First-principles data

Q: What does r2SCAN+rVV10 give for Na8(NO3)6(O2) [R-3]?
A: The volume is 13.5 Å³/atom.

Task: estimate the r2SCAN result for OPTi3 [No. 63].
Answer: volume 12.6 Å³/atom

Task: estimate the r2SCAN+rVV10 result for CaO2Pd [No. 123].
Answer: volume 12.5 Å³/atom

Q: What does PET-OMat-S (machine-learned potential) give for Al5Bi4In2P3 [No. 160]?
A: The volume is 29.3 Å³/atom.

Task: estimate the r2SCAN result for Sc2AlN3 [P63/mmc].
Answer: volume 12.3 Å³/atom

Q: What does r2SCAN+U give for CsFeO4 [No. 88]?
A: The volume is 16.4 Å³/atom.

Q: What does LDA give for Ir3W [No. 221]?
A: The volume is 14.0 Å³/atom.
In experiments on Ir3W (P63/mmc), the volume is 14.35 Å³/atom (diffraction).

Q: What does rigid-ion Morse (force field) give for ordered Sn0.25Si0.75O2 [No. 71]?
A: The volume is 9.3 Å³/atom.